Calculations on ZrTe2Br2 (space group C2/m) with HSE06 yield a calculated band gap Eg of 0.7 eV.

Calculations on CdZnSe2 (space group P-4m2) (-2% [001] uniaxial strain) with PBE+D3(BJ) yield a calculated band gap Eg of 0.9 eV. As measured, unstrained CdZnSe2 (alloy, F-43m) has a band gap of 2.1 eV (experimental value quoted from Adachi's 2009 compilation).

With WC, we obtain for TiMoN (space group I-4m2) a calculated band gap Eg of 0.0 eV.

Calculations on barium nitridoborate (space group Pnna) with HSE06 yield a calculated band gap Eg of 2.1 eV.